Simulation summary

TlTaXeCl6 [F-43m]
functional: r²SCAN+rVV10
volume per atom: 29.8 Å³ per atom

rock salt hafnium carbide
functional: PBE
VRH Poisson's ratio: 0.196
polycrystalline longitudinal sound velocity: 6.230 km s⁻¹
S-wave velocity of the polycrystalline material: 3.832 km s⁻¹
Debye temperature from elastic constants: 540.4 K
measured: Poisson's ratio 0.18 (298 K), Debye temperature 553 K (from elastic constants, per gram-atom of alloy)

zinc-blende ZnSe [F-43m], +0.75% biaxial strain in the (001) plane
functional: PW91
calculated direct gap E$_g$,dir: 1.080 eV
measured: ZnSe (F-43m): band gap 2.7 eV (p-type)

bcc lithium, -1.5% biaxial strain in the (111) plane
functional: LDA
density of states within about 0.2 eV of the Fermi energy: 0.490 states/eV per atom
⟨v$_F$⟩: 8.161 10⁵ m/s
ħω_p (directional average): 6.712 eV
Drude ħω_p (ab-plane component): 6.743 eV
c-axis unscreened plasma energy: 6.651 eV
ρ$_{0λ}$ averaged over transport directions: 9.271 10⁻¹⁶ Ω m²
measured: unstrained Li (Im-3m): plasma energy 6.4 eV (by fitting optical data)

TlNiCl$_3$ [Pm$\bar{3}$m], transition: Néel
functional: r²SCAN linear response, Monte Carlo
T_N (linear response): 458 K
measured: TlNiCl3 (P63/mmc): Néel temperature 13 K (magnetic susceptibility)

Na$_2$CaGd$_2$O$_5$ [Cmcm]
functional: PBE
mass per unit volume: 5.54 g cm⁻³
energy relative to competing phases: 16 meV/atom
E$_{coh}$ per atom: 5.45 eV atom⁻¹

LiMnTe$_2$ [Cm]
functional: r²SCAN
calculated E$_{gap}$: 0.00 eV

Sr$_2$GaSn [Pmc2$_1$]
functional: r²SCAN
heat of formation: -0.65 eV atom⁻¹

NiSi$_3$P$_4$ [I$\bar{4}$2m]
functional: r²SCAN+rVV10
static dielectric constant: 18.7

CsMoO2F3 [Imma]
functional: PBE
volume per atom: 19.8 Å³ per atom
measured: volume 17.89 Å³/atom (diffraction)

TaWGe4 [P4/mmm]
functional: PBEsol
ρλ figure of merit for c-axis transport: 39.67 10⁻¹⁶ Ω m²

SrPdCd$_2$ [Cmcm]
functional: r²SCAN, for the best-conducting or the mean polarisation
lowest plasmon energy for the electric field along the most conductive direction or averaged over directions: 8.18 eV

KNaV$_2$N$_4$ [P4/nmm]
functional: r²SCAN+rVV10
mass per unit volume: 3.40 g cm⁻³
energy relative to competing phases: 20 meV/atom
E$_{coh}$ per atom: 4.83 eV atom⁻¹

K2Zn5Sb4 [I-42m]
functional: r²SCAN
magnetic moment per atom: 0.00 μB per atom

GaSb with Zn impurities at 10^20.36 cm⁻³, grown at 700 °C under conditions corresponding to 0.8 on a scale from anion-poor (0) to anion-rich (1)
functional: HSE (33% exact exchange) with PBEsol spin-orbit shift
acceptor level measured from the valence-band edge: 0.0106 eV

strontiofluorite (strontium fluoride), at 10 GPa
functional: PET-OMAD-S (machine-learned potential)
mean phonon thermal conductivity κ$_{ph}$ at a temperature of 300 K: 21.47 W/mK
orientation-averaged phonon thermal conductivity at room temperature for isotopically pure material: 21.54 W/mK
measured: SrF2 (Fm-3m) at ambient pressure: thermal conductivity 9.035 W/(m K) (300 K)